Calculated properties

Formula  Space group  System  experimental value  Functional  Remark  Result
tetragonal AmBrO  P4/nmm, no. 129  -  volume 20.20 Å³/atom (diffraction)  r2SCAN+rVV10  -  average volume per atom 20.6 Å3/atom
orthorhombic MoPRh  Pnma, no. 62  -  -  r²SCAN  -  absorption cross section per unit volume of a small sphere in water from 400 to 700 nm 10 μm²/μm³; absorption cross section per unit volume of a small sphere in water from 700 to 1350 nm 3.4 μm²/μm³
Ruddlesden-Popper SrLa2Al2O7  I4/mmm  (101) surface, ending in half a plane of Sr over O  -  r²SCAN  -  outward displacement of the outermost Sr atoms relative to the slab centre -0.19 Å
rhombohedral CaF<sub>4</sub>Sr  R-3m, no. 166  Ca self-interstitial (Ca<sub>i</sub>)  -  r2SCAN with HSE06 band edges  further charges may be stable  number of unpaired electrons in the +2 charge state 0.00; number of unpaired electrons in the +1 charge state 1; number of unpaired electrons in the 0 charge state 2
SrMgCo2F8  P2/m  -  -  r2SCAN+U  -  logarithmic volume derivative of the magnetic moment 0.01; inverse volume compressibility 63.5 GPa
Y3Fe2CoNi6  R-3m  -  -  r2SCAN+SOC  -  orbital moment μ<sub>L</sub> of Fe for spins parallel to the c axis 0.052 μB; orbital moment μ<sub>L</sub> of Co for spins parallel to the c axis 0.082 μB; orbital moment μ<sub>L</sub> of Ni for spins parallel to the c axis 0.029 μB; orbital moment per Fe atom (M ∥ a) 0.044 μB; orbital moment per Co atom (M ∥ a) 0.085 μB; orbital moment per Ni atom (M ∥ a) 0.029 μB
cubic AlMnRuTa  F-43m, no. 216  -  -  r²SCAN  metallic, and in good metals electrons carry most of the heat  B/G ratio 1.87; longitudinal acoustic velocity 5.87 km/s; speed of sound (transverse waves) 3.28 km/s; mean acoustic wave velocity 3.65 km/s; T<sub>D</sub> 450 K; κ<sub>min</sub> 1.2 W/m-K
orthorhombic AuBO<sub>2</sub>  Fmmm, no. 69  -  -  MACE-MPA-0 (machine-learned potential)  -  frequency of the lowest Γ-point optical mode (negative values denote imaginary frequencies) 72.64 1/cm
LiRhAl3  Cmcm  -  -  r2SCAN+rVV10, for the best-conducting or the mean polarisation  above a zero of ε1 at 1.70 eV that is too damped to count  lowest plasmon energy for the electric field along the most conductive direction or averaged over directions 18.41 eV
triclinic Sr(ClO<sub>4</sub>)<sub>2</sub>·4H<sub>2</sub>O  P-1, no. 2  n-type conduction  -  HSE06+SOC  -  thermoelectric power at 600 K and a carrier density of 1e+18 cm⁻³ -506 μV K⁻¹; thermoelectric power at 600 K and a carrier density of 1e+19 cm⁻³ -310 μV K⁻¹; thermoelectric power at 600 K and a carrier density of 1e+20 cm⁻³ -134 μV K⁻¹
rhombohedral Ru<sub>3</sub>Si<sub>2</sub>Ta<sub>2</sub>  R3m, no. 160  -  -  r²SCAN  -  occupation n_5d per Ta atom 3.8; mean energy of the filled tantalum 5d states measured from the valence band edge -3.02 eV; occupation n_4d per Ru atom 7.4; mean energy of the filled ruthenium 4d states measured from the valence band edge -2.96 eV; occupation n_3p per Si atom 2.8; mean energy of the filled silicon 3p states measured from the valence band edge -3.89 eV
tetragonal AlInP<sub>2</sub>  I-42d, no. 122  -  -  r²SCAN  -  largest component of the Pockels tensor 1.93 pm/V; max. electro-optic FOM (n³r) 47.1 pm/V; max. EO figure of merit n³r/ε<sub>r</sub> (ε<sub>r</sub> parallel to the field) 4.29 pm/V
tetragonal La<sub>2</sub>O<sub>5</sub>Pd<sub>2</sub>  P4<sub>2</sub>/m, no. 84  Pd self-interstitial (Pd<sub>i</sub>), growth conditions giving the lowest defect formation energy  -  r2SCAN with HSE06 band edges  further charges may be stable  formation energy (charge +1, Fermi level at VBM) 1.82 eV; formation energy (charge 0, Fermi level at VBM) 3.58 eV
cubic AgBaBiSr  F-43m, no. 216  -  -  LC-ωPBE  -  calculated E<sub>g</sub> 3.02 eV
monoclinic BaBiO<sub>3</sub>  C2/m, no. 12  p-type conduction  -  HSE06+SOC  -  thermoelectric power at 900 K and a carrier density of 1e+18 cm⁻³ -51 μV K⁻¹; thermoelectric power at 900 K and a carrier density of 1e+19 cm⁻³ 358 μV K⁻¹; thermoelectric power at 900 K and a carrier density of 1e+20 cm⁻³ 324 μV K⁻¹; thermoelectric power at 900 K and a carrier density of 1e+21 cm⁻³ 128 μV K⁻¹
trigonal Bi<sub>2</sub>CaMn<sub>2</sub>  P-3m1, no. 164  -  -  r2SCAN+rVV10  -  first-neighbor distance r(Mn–Bi) 2.79 Å; first-neighbor distance r(Ca–Bi) 3.25 Å
NiPtAl2  P4/mmm  -  -  SevenNet-l3i5 (machine-learned potential)  doubtful: it relaxed to a cell whose proportions differ from the given one's by over 8%  frequency of the lowest Γ-point optical mode (negative values denote imaginary frequencies) 17.42 1/cm
orthorhombic Cu<sub>3</sub>Se<sub>2</sub>TaTe<sub>2</sub>  Cmm2, no. 35  -  -  r2SCAN+rVV10  -  average Bader charge of Cu 0.23 e; average Bader charge of Ta 1.52 e; average Bader charge of Te -0.42 e; average Bader charge of Se -0.70 e
orthorhombic EuO<sub>4</sub>U  Cmmm, no. 65  -  -  r²SCAN  the magnetic order is undecided  maximum local moment m<sub>max</sub> 6.19 μB; magnetic polarization J 0.87 T; energy of the lowest non-ferromagnetic order relative to the ferromagnetic state 2 meV per magnetic atom
non-crystalline HfSiZrON (21.8 at.% Hf, 8.6 at.% Si, 5.4 at.% Zr, 49.4 at.% O and 14.8 at.% N)  -  -  -  r2SCAN+rVV10  a learned potential made the glass; this method failed its lab check; its conductivities tend to be low  Allen-Feldman thermal conductivity at 600 K 0.877 W/m-K
RuIr5B4  C2/m  -  -  r²SCAN  -  unscreened Drude plasma energy 6.87 eV; smallest principal value of unscreened ħω_p 6.13 eV; −ε<sub>1</sub>/ε<sub>2</sub> at 633 nm 0.21; solar absorptivity of the opaque material 37 %; daylight transmittance of a 10 nm film 30 %; energy width ΔE of the hyperbolic window 0.00 eV
trigonal CoGaS<sub>3</sub>(0001) surface  P321, no. 150  spin-restricted  -  r2SCAN+rVV10  -  E<sub>surf</sub> 0.12 J/m²
orthorhombic Ag<sub>5</sub>Ba<sub>2</sub>In<sub>4</sub>  Fmmm, no. 69  -  -  r²SCAN  -  real dielectric function ε<sub>1</sub>(633 nm) -8.1; imaginary permittivity ε″ at 633 nm 19
tetragonal Hf<sub>4</sub>NbScSi<sub>4</sub>  P4/m, no. 83  -  -  r²SCAN  -  local magnetic moment on Sc 0.15 μB; local magnetic moment on Hf 0.05 μB